With DFT-r2SCAN, we obtain for monoclinic Ti2CrS4 in C2/m a mean Bader atomic volume of chromium of 10.2 Å^3, a mean Bader atomic volume of titanium of 9.3 Å^3 and a mean Bader atomic volume of sulfur of 22.6 Å^3.
Calculations on ZrPd7 in Fm-3m with DFT-r2SCAN yield an absorption cross section per unit volume of a small sphere in water from 400 to 700 nm of 16 μm²/μm³ and an absorption cross section per unit volume of a small sphere in water from 700 to 1350 nm of 5.2 μm²/μm³.
Calculations on orthorhombic GaCuPd3 in Cmcm with DFT-r2SCAN yield a Pd 4d orbital occupancy per atom of 9.4, a mean energy of the filled palladium 4d states measured from the Fermi level of -3.07 eV, a Cu 3d orbital occupancy per atom of 9.8, a mean energy of the filled copper 3d states measured from the Fermi level of -2.51 eV, a Ga 4s orbital occupancy per atom of 1.2 and a mean energy of the filled gallium 4s states measured from the Fermi level of -7.28 eV.
Calculations on monoclinic Ag2NaRbSe2 in C2/m with DFT-HSE06 yield a crystal density of 3.698 g/cm^3, an avg. NN distance rNN of 2.754 Å, a lattice constant a of 10.52 Å, a lattice constant b of 6.074 Å, a lattice constant c of 6.808 Å and a β (conventional cell) of 95.66 deg.
Calculations on monoclinic NbTaY2Se8 in C2 with DFT-PBEsol yield a V/N of 23.9 Å³ per atom.
Calculations on Cs4Ag6S5 in P31m with DFT-HSE06 yield a calculated band-gap energy of 3.15 eV.
With DFT-r2SCAN, we obtain for ZnBeSe2 in P-4m2 (at 300 K) a phonon frequency below which 50% of the heat is carried of 60 cm-1 and a phonon frequency below which 90% of the heat is carried of 132 cm-1.
With DFT-HSE06, we obtain for an interstitial H atom (H_i) in 2H-tungsten diselenide (remark: shallow levels aren't counted) a maximum stable defect charge q of 1 e and a q_min (most negative stable charge) of 0 e.
Calculations on Cr(110) grown on Cs2PbCl6(110), lattice match 2 with r²SCAN+rVV10 yield a shortest film–substrate distance of 2.33 Å and an interface dipole potential step ΔV of -1.67 eV.
Calculations on tetragonal RhNi9Ti2 in P4/mmm with DFT-r2SCAN yield a Ti 3d orbital occupancy per atom of 3.0, a mean energy of the filled titanium 3d states measured from the Fermi level of -2.92 eV, a Ni 3d orbital occupancy per atom of 8.8, a mean energy of the filled nickel 3d states measured from the Fermi level of -2.25 eV, a Rh 4d orbital occupancy per atom of 8.4 and a mean energy of the filled rhodium 4d states measured from the Fermi level of -3.14 eV.
With HSE06 + SOC, we obtain for electron transport in chalcopyrite zinc silicon phosphide a thermoelectric power (TEP) at 900 K with doping of 1e+18 per cubic centimetre of -633 μV K⁻¹, a thermoelectric power (TEP) at 900 K with doping of 1e+19 per cubic centimetre of -436 μV K⁻¹, a thermoelectric power (TEP) at 900 K with doping of 1e+20 per cubic centimetre of -248 μV K⁻¹ and a thermoelectric power (TEP) at 900 K with doping of 1e+21 per cubic centimetre of -98 μV K⁻¹.
With DFT-r2SCAN, we obtain for orthorhombic Al2IrGd in Cmcm a largest site-resolved magnetic moment of 7.12 Bohr magnetons, a spontaneous magnetization of 1.14 T, a magnitude of the spin polarization at the Fermi level of 16 % and an energy by which FM order is favored over the best competing order of 22 meV per magnetic atom.
Calculations on tetragonal BiLaSe(001) surface in P4/nmm with r²SCAN+rVV10 yield a surface formation energy of 0.72 J/m2.
Calculations on triclinic C22H18CdN8O8 in P-1 with r²SCAN+rVV10 yield an effective mass of electrons of 9.50 m0.
With DFT-r2SCAN, we obtain for tetragonal InZn3Ba4 in I4/mmm a formation energy of -0.25 eV per atom.
Experimentally, Y1.5In0.5O3 (alloy, Ia-3) has a band gap of 4.7 eV (film, UV-vis transmission). With r²SCAN + SOC, we obtain for rhombohedral InY3O6 in R-3 a r²SCAN bandgap including SOC of 4.22 eV.
Calculations on CaZrIr2 in P4/mmm with DFT-r2SCAN (remark: metallic, and in good metals electrons carry most of the heat) yield an electronic heat conductivity λe at room temperature by the Wiedemann–Franz–Lorenz law of 170 W/m·K, a bulk modulus divided by modulus of rigidity of 2.20, a longitudinal sound velocity vL of 4.27 km/s, a transverse sound velocity of 2.27 km/s, an average speed of sound of 2.53 km/s, a T_Debye of 284 K and a theoretical minimum κL of 0.69 W/m·K.
With DFT-r2SCAN, we obtain for monoclinic Ta2Hf2C3(100) surface in C2/m (terminated by half a plane of C over HfTa) an outward displacement of the outermost C atoms relative to the slab centre of -0.18 Å.
Calculations on tetragonal MnK2GeSe4 in I-42m with r²SCAN+rVV10 shifted to the HSE06 gap yield a no(589 nm) of 2.34 and a nc(589 nm) of 2.62.
Calculations on Ir-193 Moessbauer spectrometry of monoclinic Zn2IrBa8 in C2/m with r²SCAN+rVV10 yield an isomer shift at Ir nuclei with respect to a metallic Ir absorber of 3.39 mm/s.
With DFT-r2SCAN, we obtain for hexagonal Zn5Hf in P-62m a real relative permittivity (n² − k²) at 633 nm of 8.8 and an imaginary part of the dielectric function at 633 nm of 24.
With DFT-r2SCAN, we obtain for hexagonal AlCuCa in P-6m2 a crystal density of 3.39 g/cm^3, an E_compound − E_competing phases of 104 meV per atom, a cohesive energy (E_coh) of 3.38 eV per atom and a Fermi-level density of states of 0.57 per eV per atom.
Calculations on CaWO4(112) grown on YNbO4(22-1) with r²SCAN+rVV10 yield a work of separation W_sep of 2.14 J/m2, a shortest film–substrate distance of 2.34 Å and an interface dipole potential step ΔV of -0.108 eV.
With DFT-r2SCAN, we obtain for ZrPdZn in P-62m an intraband plasma frequency of 3.39 eV, a root-mean-square Fermi velocity of 3.60 ×10⁵ m/s, a resistivity–mean free path product (ρλ) of 16.4 ×10⁻¹⁶ Ω m², a minimum plasma energy ħω_p of 2.68 eV, a highest plasma frequency ωp in any direction of 4.49 eV and a product of resistivity and electron mean free path along the most favourable axis of 10.2 ×10⁻¹⁶ Ω m².
With r²SCAN+rVV10, we obtain for a-In25.9Ga9.4Sn3.9O60.8 (remark: a learned potential made the glass) an ε∞ of 4.34 and a static relative permittivity of 16.5.
Calculations on Li3Ce2PaS6 in C2/m with DFT-r2SCAN yield a magnetic moment of 0.33 μB/atom.
Calculations on hexagonal Ga3Pd2RhY3 in P-62m (on the lattice of Sc3RhPd2Ga3) with OFR2 yield an electronic DOS in a window of about ±0.2 eV centered on the Fermi energy of 0.579 states/eV per atom.
With HSE06+BSE, we obtain for trigonal Sr3Al3Ge2NbO14 in P321 a binding energy of the lowest zero-momentum exciton of 1.619 eV, a lowest dipole-allowed exciton energy of 3.986 eV, a R(589 nm) of 9.789 % and a refractive index at 589 nm of 1.911.
Calculations on Fddd TiSi2(010) on R-3m YOF(0001) with r²SCAN+rVV10 (remark: this method failed a lab check: work of separation) yield a work of separation W_sep of 0.58 J/m2.
With DFT-PBEsol, we obtain for trigonal Sn2TaZr3 in P-3m1 a V/N of 20.7 Å³ per atom.
Calculations on Mg2CoNiAs2 in Ibam with DFT-r2SCAN yield an electric field gradient Vzz at As of -6.35 ×10²¹ V/m², an EFG asymmetry (As) of 0.15, a size of the As NMR quadrupolar coupling CQ of 47.8 MHz and a highest As NQR frequency of 24.0 MHz.
With HISS, we obtain for Ti5Ta in P-62m an electronic DOS in a window of about ±0.4 eV centered on the Fermi energy of 0.891 states/eV per atom.